DFT results

Crystal; Symmetry; System; Method; Result; observed
PtBe4C; P4/mmm; -; r2SCAN+rVV10; magnetic moment 0.00 μB/atom; -
KMgFeH7; R3; -; DFT-PBE; magnetic moment 0.00 μB/atom; -
ScNiP; F-43m; -; DFT-r2SCAN; E_f -1.14 eV atom⁻¹; -
CrTi2Te4; C2/m; -; DFT-PBE; cell volume per atom 24.2 A^3/atom; -
RbIrF5; P4/mmm; -; r2SCAN linear response; Weiss constant θ from linear-response Jij -12 K; -
Cu3AsS4; P-43m; -; DFT-r2SCAN; "volumetric mass density 4.50 g/cc; cohesive energy of the solid 3.57 eV atom⁻¹; density of states at the Fermi energy 0.24 per eV per atom"; Cu3AsS4 (enargite, Pmn21): density = 4.4 g/cm³ (X-ray cell)
InBNAs; R3m; -; DFT-r2SCAN; E_f -0.08 eV atom⁻¹; -
CsBSe3; P21/c; -; DFT-r2SCAN; "volumetric mass density 4.25 g/cc; decomposition energy (negative if stable) -8 meV atom⁻¹; cohesive energy of the solid 3.59 eV atom⁻¹"; -
B2NP; P3m1; -; PET-OMAD-S (machine-learned potential); bulk modulus K 213 GPa; -
antifluorite sodium telluride; -; -2.4% (001) biaxial strain; DFT-PBEsol; "frequency of the lowest Γ-point optical mode (negative values denote imaginary frequencies) 143.6 cm^-1; directionally averaged lattice thermal conductivity κL at 300 K 4.270 W m-1 K-1; κph(300 K) perpendicular to the c axis 4.244 W m-1 K-1; lattice thermal conductivity κL along c at 300 K 4.323 W m-1 K-1; isotropic average of the lattice thermal conductivity tensor at 300 K in the absence of isotopic disorder 4.324 W m-1 K-1"; -
BeGeN2; Pmc2_1; -; DFT-r2SCAN; effective mass of electrons 0.31 m0; -
wurtzite zinc sulfide; P6_3mc; ε_[11-20] = +1.6%, uniaxial; PET-OMAD-S (machine-learned potential); cell volume per atom 19.4 A^3/atom; unstrained ZnS (P63mc): volume = 19.81 Å³/atom (diffraction)
BaCaPb; Pnma; -; DFT-HSE06; E_f -0.72 eV atom⁻¹; -
CaZn(SCN)4; I-4; wavelength: 1064; crystal optics for second-harmonic generation (r2SCAN's bands, shifted to HSE06's gap); "spatial walk-off in the optimum phase-matching direction for SHG of 1064 nm light 5.7 °; Δn at 1064 nm 0.375; short-wavelength phase-matching limit of the SHG output 278 nm"; -
La2Tl; I4/mmm; -; DFT-PBE; "volumetric mass density 7.62 g/cc; decomposition energy (negative if stable) 52 meV atom⁻¹; cohesive energy of the solid 3.75 eV atom⁻¹; density of states at the Fermi energy 1.41 per eV per atom"; -
potassium trisulfide; Cmc2_1; -; at 0 K, r2SCAN+rVV10; "largest linear electro-optic coefficient at constant strain 14.85 pm/V; highest clamped EO figure of merit n³r 125.0 pm/V; maximum clamped electro-optic figure of merit n³r/ε (ε along the field) 17.79 pm/V"; -